DFT results

PBEsol gives Cd4SSe2Te (space group Amm2, #38) (pressure: 4 GPa) a cell volume per atom of 26.9 Å³ per atom.

r2SCAN gives the titanium niobium sulfide Ti4NbS8 (space group R-3m, #166) a cell volume per atom of 18.1 Å³ per atom.

PBEsol gives Ni3Pd2PtMnFe (space group Pm, #6) (pressure: 6 GPa) a cell volume per atom of 12.4 Å³ per atom.

r2SCAN+rVV10 gives PdRbHCl6 (space group P-1, #2) a cell volume per atom of 25.1 Å³ per atom.

MACE-MPA-0+D3(BJ) (machine-learned potential) predicts that C3S8 (space group P-1, #2) has a cell volume per atom of 20.1 Å³ per atom. Experimentally, it has a volume of 20.98 Å³/atom (diffraction).

r2SCAN+U gives the magnesium nickel zirconium oxide MgNiZrO4 (space group Pmma, #51) a cell volume per atom of 11.5 Å³ per atom.

MS-PBEl predicts that the cesium sodium silver telluride CsNaAg2Te2 (space group P-3m1, #164) has a cell volume per atom of 32.6 Å³ per atom.

PET-OMAD-S (machine-learned potential) predicts that the scandium indium aluminum nitride Sc2InAl2N5 (space group C2/m, #12) has a cell volume per atom of 10.3 Å³ per atom.

LDA predicts that WSSe (space group P-3m1, #164) (biaxial ε∥ = -2.4%, (0001) plane) has a cell volume per atom of 17.7 Å³ per atom.

r2SCAN+rVV10 predicts that C8H6N2O2 (space group P-1, #2) has a cell volume per atom of 9.6 Å³ per atom. When it is measured, the volume is 10.51 Å³/atom (293 K, diffraction).

r2SCAN predicts that intermetallic ZrNb (space group Fd-3m, #227) has a cell volume per atom of 20.1 Å³ per atom.

r2SCANh gives MoFeLaCaO6 (space group Pc, #7) a cell volume per atom of 12.0 Å³ per atom.

r2SCAN predicts that PbCeGe2O8 (space group I-4) has a cell volume per atom of 11.7 Å³ per atom.

r2SCAN+U gives the radium manganese molybdenum oxide Ra2MnMoO6 (space group Fm-3m, #225) a cell volume per atom of 14.4 Å³ per atom.

r2SCAN predicts that LiTeO2Br (space group P21/m, #11) has a cell volume per atom of 17.5 Å³ per atom.

r2SCAN predicts that intermetallic Nb3Ru (space group Cmcm, #63) has a cell volume per atom of 16.7 Å³ per atom.

r2SCAN+rVV10 gives intermetallic Ta2W6NbCr (space group Amm2, #38) a cell volume per atom of 15.9 Å³ per atom.

r2SCAN predicts that the copper tin phosphide Cu4SnP10 (space group R3m, #160) has a cell volume per atom of 18.1 Å³ per atom.

PET-OMAD-S (machine-learned potential) predicts that the magnesium cobalt nickel oxide MgCoNi3O8 (space group R-3m, #166) has a cell volume per atom of 10.0 Å³ per atom.

r2SCAN gives Zn2CsGeP3 (space group Ama2, #40) a cell volume per atom of 22.5 Å³ per atom.

r2SCAN predicts that ε-iron monosilicide (space group P213, #198) has a cell volume per atom of 11.0 Å³ per atom.

PET-MAD-S 1.6 (machine-learned potential) gives CdH2F4 (space group Fddd, #70) a cell volume per atom of 10.2 Å³ per atom.

PBEsol predicts that the copper tantalum niobium antimonide CuTaNbSb3 (space group I212121, #24) has a cell volume per atom of 19.2 Å³ per atom.

r2SCAN predicts that the nickel aluminum germanide Ni6AlGe (space group Fm-3m, #225) has a cell volume per atom of 11.0 Å³ per atom.

r2SCAN gives the cesium gadolinium oxide CsGdO2 (space group P63/mmc, #194) a cell volume per atom of 19.1 Å³ per atom.

PET-OMat-S (machine-learned potential) predicts that NiAs-type AlAs (space group P63/mmc) (-1% uniaxial strain along [0001]) has a cell volume per atom of 18.6 Å³ per atom. As measured, unstrained AlAs (F-43m) has a volume of 22.67 Å³/atom (diffraction).

r2SCAN gives Ca10P6O24S (space group P-3, #147) a cell volume per atom of 12.9 Å³ per atom.

r2SCAN predicts that intermetallic Sr2Pd3AgZn4 (space group P-4m2, #115) has a cell volume per atom of 20.1 Å³ per atom.

PBEsol gives B19 IrMo (biaxial ε∥ = -2%, (001) plane) a cell volume per atom of 14.1 Å³ per atom. Experiment gives unstrained IrMo (Pmma) a volume of 14.64 Å³/atom (diffraction).

r2SCAN predicts that Nb3Ru5B2 (space group P4/mbm) has a cell volume per atom of 13.3 Å³ per atom.

HSE06 predicts that Au2Ca2BiSb (space group P-4m2) has a cell volume per atom of 26.7 Å³ per atom.

HSE06 predicts that the zirconium titanium oxide Zr3TiO8 (space group P-43m, #215) (pressure: 7.5 GPa) has a cell volume per atom of 10.5 Å³ per atom.